First-principles data

[PBEsol] TeS (P1): lattice constant a = 4.057 Å, lattice constant b = 4.184 Å, lattice constant c = 10.48 Å, density = 5.074 g/cm³, mean distance to the nearest neighbour = 2.383 Å, shortest distance from Te to another atom = 2.506 Å
[PBEsol] Zn2SeTe (I-42d, no. 122): lattice constant a = 5.855 Å, lattice constant c = 11.69 Å, density = 5.590 g/cm³, mean distance to the nearest neighbour = 2.497 Å, mean distance from Se to its 4 nearest neighbours = 2.457 Å
[PBEsol] DyCoIn5 (P4/mmm, no. 123), Cd_In defect (12-fold site), 1 in 20: lattice constant a = 4.508 Å, lattice constant c = 7.356 Å, mean distance from the doped site to its 12 nearest neighbours = 3.171 Å, change in volume per atom = -0.314 %
[r2SCAN] Zr2SiGeO8 (I-4m2), +2% biaxial strain in the (110) plane: lattice constant a = 6.662 Å, lattice constant c = 6.251 Å, density = 4.927 g/cm³, mean distance to the nearest neighbour = 1.766 Å, shortest distance from Zr to its first shell of neighbours = 2.104 Å, longest distance from Zr to its first shell of neighbours = 2.365 Å
[r2SCAN] La6Ir2CoAu (R3, no. 146), Pd_Au defect, 1 in 4: lattice constant a = 7.218 Å, lattice constant c = 19.98 Å, mean distance from the doped site to its 7 nearest neighbours = 3.034 Å, change in volume per atom = -0.713 %
[r2SCAN] CrB-type YSi (Cmcm): lattice constant a = 4.287 Å, lattice constant b = 10.56 Å, lattice constant c = 3.838 Å, density = 4.471 g/cm³, mean distance to the nearest neighbour = 2.727 Å, shortest distance from Si to its first shell of neighbours = 2.497 Å; vs experiment: a = 4.25, c = 3.83 Å (on the paper's own axes), density 4.515 g/cm³ (X-ray)
[r2SCAN] Hf2TiNi4Si4 (Immm, no. 71): lattice constant a = 3.817 Å, lattice constant b = 6.264 Å, lattice constant c = 12.47 Å
[PBEsol] Nb2Co8NiAl (P3m1, no. 156): lattice constant a = 4.630 Å, lattice constant c = 7.497 Å, density = 8.865 g/cm³, mean distance to the nearest neighbour = 2.388 Å
[r2SCAN] Ga4Sb3P (P-43m), -3% uniaxial strain along [111]: lattice constant a = 5.927 Å, density = 5.389 g/cm³, mean distance to the nearest neighbour = 2.484 Å, shortest distance from Sb to its first shell of neighbours = 2.593 Å, longest distance from Sb to its first shell of neighbours = 2.629 Å, mean transverse strain = 0.607 %
[revPBE+D3] hcp Zn (P6_3/mmc, no. 194): lattice constant a = 2.612 Å, lattice constant c = 4.673 Å; vs experiment: a = 2.664, c = 4.944 Å (hcp)
[r2SCAN] Cu2TlSe2 (I4/mmm, no. 139): lattice constant a = 3.857 Å, lattice constant c = 14.29 Å, density = 7.645 g/cm³, mean distance to the nearest neighbour = 2.645 Å; vs experiment: a = 3.857, c = 14.041 Å (300 K, powder X-ray diffraction)
[r2SCAN] B4 MgSe, +2.4% biaxial strain in the (11-20) plane: lattice constant a = 4.270 Å, lattice constant c = 6.969 Å, density = 3.192 g/cm³, mean distance to the nearest neighbour = 2.585 Å, shortest distance from Se to its first shell of neighbours = 2.585 Å, longest distance from Se to its first shell of neighbours = 2.609 Å; vs experiment: unstrained MgSe (hexagonal, P63mc): a = 4.145, c = 6.723 Å; unstrained MgSe (phase not stated): density 4.21 g/cm³
[r2SCAN] CuIn2 (I41/acd): lattice constant a = 6.348 Å, lattice constant c = 24.05 Å
[RPBE] Ag2VI3O11 (Pbca, no. 61) (remark: it relaxed far from the starting structure): lattice constant a = 7.423 Å, lattice constant b = 41.635 Å, lattice constant c = 9.541 Å
[HSE06] Mg3Hg5S8 (R3m, no. 160), at 1 GPa: lattice constant a = 4.107 Å, lattice constant c = 79.93 Å, density = 5.684 g/cm³, mean distance to the nearest neighbour = 2.488 Å, shortest distance from Hg to its first shell of neighbours = 2.535 Å, longest distance from Hg to its first shell of neighbours = 2.552 Å
[r2SCAN] wurtzite CdS (P6_3mc, no. 186), +3% uniaxial strain along [0001]: lattice constant a = 4.128 Å, lattice constant c = 6.977 Å, density = 4.661 g/cm³, mean distance to the nearest neighbour = 2.554 Å, shortest distance from S to its first shell of neighbours = 2.554 Å, longest distance from S to its first shell of neighbours = 2.570 Å; vs experiment: unstrained CdS (P63mc): a = 5.83 Å; unstrained CdS (wurtzite, P63mc): density 4.83 g/cm³
[BLYP] LaAuSb2 (P4/nmm, no. 129): lattice constant a = 4.578 Å, lattice constant c = 10.951 Å; vs experiment: a = 4.434, c = 10.472 Å (tetragonal ZrCuSi2 type, powder XRD)